First-principles data

- monoclinic RbSb₂ [C2/m, #12], vacancy on the rubidium sublattice (VRb), optimal growth conditions for forming the defect: r2SCAN+rVV10 with HSE06 band edges defect formation enthalpy with the Fermi energy at midgap 0.57 eV
- Sn2GeSi3N8 [Cc]: DFT-HSE06 atomic volume 12.6 Å³ per atom
- GaAs/GaAs0.125P0.875 on AlP(110): HSE06+SOC conduction band lineup (GaAs₀.₁₂₅P₀.₈₇₅ measured from GaAs) 0.244 eV, valence band lineup (GaAs measured from GaAs₀.₁₂₅P₀.₈₇₅) 0.666 eV, theoretical Eg(GaAs) 1.24 eV, theoretical Eg(GaAs₀.₁₂₅P₀.₈₇₅) 2.15 eV
- hexagonal ZrMgSi [P6̄m2, #187]: DFT (LDA) density of states within about 0.2 eV of the Fermi energy 0.376 states/eV per atom, Fermi-surface average of vF 5.526 10⁵ m/s
- WCo8 [I4/mmm], (001) surface, 5.2 Å film: DFT-PBEsol average nearest-neighbor distance 2.427 Å, film thickness (nucleus to nucleus) 3.508 Å, shortest interatomic distance d_min 2.404 Å
- LiCuO2 [R-3m]: Meep, on r2SCAN+U with the gap of HSE06 extinction ratio of the wire grid at 365 nm 42.9 dB, wire-grid polarizer transmittance at 365 nm 59 %
- monoclinic strontium iron tungstate (Sr₂FeWO₆) [P2₁/c, #14]: r2SCAN+U E(VB) − E(VB−1) in the spin channel of the valence-band maximum 0.00 eV
- brannerite-type zinc metavanadate: DFT-HSE06 theoretical lowest direct bandgap 3.680 eV [expt.: smallest direct gap = 2.6 eV (powder, diffuse reflectance)]
- monoclinic Pd₆ZnAl₃ [P2₁/m, #11]: DFT-r2SCAN ħω_p 5.07 eV, r.m.s. Fermi speed 6.90 ×10⁵ m/s, ρ0 × λ 14.2 ×10⁻¹⁶ Ω m², minimum plasma frequency 4.02 eV, ħω_p (max) 6.22 eV, resistivity–mean free path product along the best axis 9.53 ×10⁻¹⁶ Ω m²
- GeVS2 [P63/mmc]: DFT-r2SCAN magnitude of the V quadrupole coupling constant 4.33 MHz, highest-frequency V NQR line 0.928 MHz, electric field gradient Vzz at S 1.43 ×10²¹ V/m², S-site field-gradient asymmetry parameter 0.00, magnitude of the S quadrupole coupling constant 2.40 MHz, highest-frequency S NQR line 1.20 MHz
- trigonal CsKNaSb [P3̄m1, #164]: DFT-r2SCAN (remark: without LO-TO splitting) highest-frequency Γ mode without LO–TO splitting 144 cm^-1
- rhombohedral MgCoNi₃O₈ [R3̄m, #166]: CHGNet 0.3.0 (machine-learned potential) C44 24.37 GPa, ν (Hill average) 0.282, polycrystalline P-wave velocity 5.236 km/s, transverse acoustic velocity vT in polycrystalline form 2.883 km/s, θD from elastic constants 433.8 K
- cubic ScIr₇ [Fm3̄m, #225], 193Ir nuclear gamma resonance (NGR) spectrum: DFT-r2SCAN site-averaged isomer shift δIS (rel. to Ir metal) 0.27 mm/s
- La3GaO6 [Cmc21]: DD-RSH-CAM with spin-orbit coupling theoretical bandgap difference (lowest direct − fundamental, DD-RSH-CAM) 0.15 eV
- rhombohedral MgMnGa₂O₆ [R3, #146]: DFT-HSE06 theoretical minimum vertical gap between the valence and conduction bands 4.20 eV
- InB3P2As2 [Amm2], neutral P-on-As antisite, 72-atom cell, from the pure elements: DFT-PBEsol formation enthalpy -0.56 eV